[lab-measured] CuEuO2 (delafossite, R-3m, hexagonal axes, Z = 3): unit cell volume = 195 Å³
[lab-measured] CdH3C5O5 (C2/c, Z = 8, 293 K, diffraction): unit cell volume = 1150 Å³
[lab-measured] ThSeO (P4/nmm, 6 atoms per cell, 100 K, diffraction): unit cell volume = 113 Å³
[lab-measured] Ti2O3 (D5_1 type (corundum), R-3c, hexagonal axes, 30 atoms per cell): unit cell volume = 311 Å³
[lab-measured] BaP2H4O4 (Ccce, 44 atoms per cell, 296 K, diffraction): unit cell volume = 600 Å³
[lab-measured] NdAl3Pb2O8 (Pn-3m, Z = 4, diffraction): unit cell volume = 861 Å³
[lab-measured] VPPbO6 (P21/c, Z = 4, diffraction): unit cell volume = 463 Å³
[lab-measured] AsC2S3NF8 (P-1, 30 atoms per cell, 173 K, diffraction): unit cell volume = 437 Å³
[lab-measured] FeSi (B20, P213, 8 atoms per cell): unit cell volume = 92 Å³
[lab-measured] K3As (Na3As type, P63/mmc, 8 atoms per cell): unit cell volume = 296 Å³
[lab-measured] BaMo6O10 (Pnma, Z = 4, diffraction): unit cell volume = 806 Å³
[lab-measured] K2CdC4N4 (Fd-3m, Z = 8, diffraction): unit cell volume = 2120 Å³
[lab-measured] Y2SiBe2O7 (P-421m, Z = 2, X-ray diffraction): unit cell volume = 252 Å³
[lab-measured] IrV3 (A15, Pm-3n, 8 atoms per cell): unit cell volume = 110 Å³
[lab-measured] Li2CaGe (Pmmn, Z = 2, 295 K, X-ray diffraction): unit cell volume = 171 Å³
[lab-measured] MnTe (NiAs type, P63/mmc, Z = 2): unit cell volume = 98 Å³
[lab-measured] Nb3Ge (A15, Pm-3n, Z = 2): unit cell volume = 137 Å³
[lab-measured] AgC4N3 (Ima2, Z = 4, single crystal, 250 K, single-crystal X-ray diffraction): unit cell volume = 502 Å³
[lab-measured] LuNiAl (P-62m, 9 atoms per cell, polycrystal, powder X-ray diffraction): unit cell volume = 157 Å³
[lab-measured] Sm3S4 (Th3P4 type, I-43d, Z = 4, stoichiometric samples, approximate value): unit cell volume = 618 Å³
[lab-measured] Ca3SiCl2O4 (P21/c, 40 atoms per cell, diffraction): unit cell volume = 684 Å³
[lab-measured] Al2Co3Si3O12 (Ia-3d, 160 atoms per cell, diffraction): unit cell volume = 1500 Å³
[lab-measured] Zn (P63/mmc, 2 atoms per cell): unit cell volume = 30 Å³
[lab-measured] BiF3 (Fm-3m, 16 atoms per cell, 295 K, diffraction): unit cell volume = 194 Å³
[lab-measured] VCu3Se4 (P-43m, 8 atoms per cell, X-ray diffraction): unit cell volume = 172 Å³
[lab-measured] Tl2O3 (Ia-3, Z = 16, diffraction): unit cell volume = 1170 Å³
[lab-measured] GdGeAu (P63mc, Z = 2, single crystal, 295 K, single-crystal X-ray diffraction): unit cell volume = 126 Å³
[lab-measured] NaZnF3 (Pnma, Z = 4, 293 K, diffraction): unit cell volume = 234 Å³
[lab-measured] Nd2Co7B3 (P6/mmm, 24 atoms per cell, diffraction): unit cell volume = 291 Å³
[lab-measured] Ni (fcc, Fm-3m, 4 atoms per cell, 298 K): unit cell volume = 43 Å³
[lab-measured] Ba5Re3O16 (P63cm, 48 atoms per cell, diffraction): unit cell volume = 802 Å³
[lab-measured] UO2 (Fm-3m, Z = 4, 298 K): unit cell volume = 164 Å³